Crystal & Space group & System & Method & Remark & Result & lab value \\
\hline
V$_5$Nb$_5$Si$_6$ & Pm & - & DFT (r2SCAN) & - & Drude plasma frequency 2.03 eV; root-mean-square Fermi velocity 1.91 ×10⁵ m/s; ρ·λ 25.7 ×10⁻¹⁶ Ω m²; plasma frequency along the direction where it is lowest 1.68 eV; maximum plasma energy ħω_p 2.51 eV; resistivity–mean free path product along the best axis 18.0 ×10⁻¹⁶ Ω m² & - \\
Ba2CaCeGd2Cu2Ti2O14 & P4mm & - & r2SCAN+U & - & convex hull distance ΔE$_{hull}$ 21 meV per atom; crystal density 6.52 g/cm³ & - \\
Ta$_4$MnBa$_3$O$_{15}$ & P4/mbm & - & r2SCAN+U & - & magnitude of the spin contribution to the manganese magnetic moment in the presence of SOC 2.54 μ_B & - \\
Ag5Zn4Sn & P4/mmm & - & DFT (r2SCAN) & - & DOS at E$_F$ with SOC 0.26 per eV per atom & - \\
MnFeS3 & P21/m & (010) surface, 8.1 Å film & hybrid DFT (HSE06) & - & electronic density of states near the Fermi level (within about 0.2 eV) 0.113 states/eV per atom; near-E$_F$ spin polarization 100 %; highest spin magnetic moment among all atomic sites 3.405 μ_B & - \\
Tb5Ga3 & I4/mcm & - & DFT (r2SCAN) & 4f moments left out & fractional change in magnetic moment per fractional change in volume 2.87; bulk modulus 59.1 GPa & - \\
SbSeCl & R-3m & sheet, 3 layers & r2SCAN+D3(BJ) & - & cleavage energy 0.25 J/m^2 & - \\
α-Ga$_4$GeO$_8$ & - & Ge(3d) photoemission peak, reference: germanium, in space group 227 & DFT (r2SCAN) & - & binding energy relative to the valence band maximum 29.03 eV; BE shift -0.33 eV; initial-state contribution to the binding energy shift -1.36 eV; final-state contribution to the CLS 1.03 eV & - \\
SnSe & Cmcm & - & r2SCAN+rVV10 shifted to the HSE06 gap & - & RI (long-wavelength limit) 3.16; ion-clamped dielectric constant 9.96; refractive index at 589 nm 4.22; long-wavelength Δn 1.075; Δn at 589 nm 2.761; E$_{onset}$ (direct absorption, α = 1/μm) 1.62 eV & SnSe (Pnma): refractive index 3.8 (at 589 nm), electronic permittivity 16 (single crystal, along c, 295 K, far-infrared reflectance) \\
K4H2ClBr & P2/m & - & DFT (PBEsol) & - & lowest optical-branch frequency at the BZ center (negative for an imaginary mode) 55.50 1/cm; average electronic part of the relative permittivity 2.659; static refractive index n(0) averaged over directions 1.631 & - \\
ScHBr$_2$ & Immm & - & diffusion Monte Carlo on cohesion (with LDA's fixed nodes, against r2SCAN) & - & ΔE$_{coh}$ (DMC − DFT) 0.04 eV atom⁻¹ & - \\
Ag2TeI4 & I4/m & - & hybrid DFT (HSE06) & - & calculated electronic band gap 2.31 eV & - \\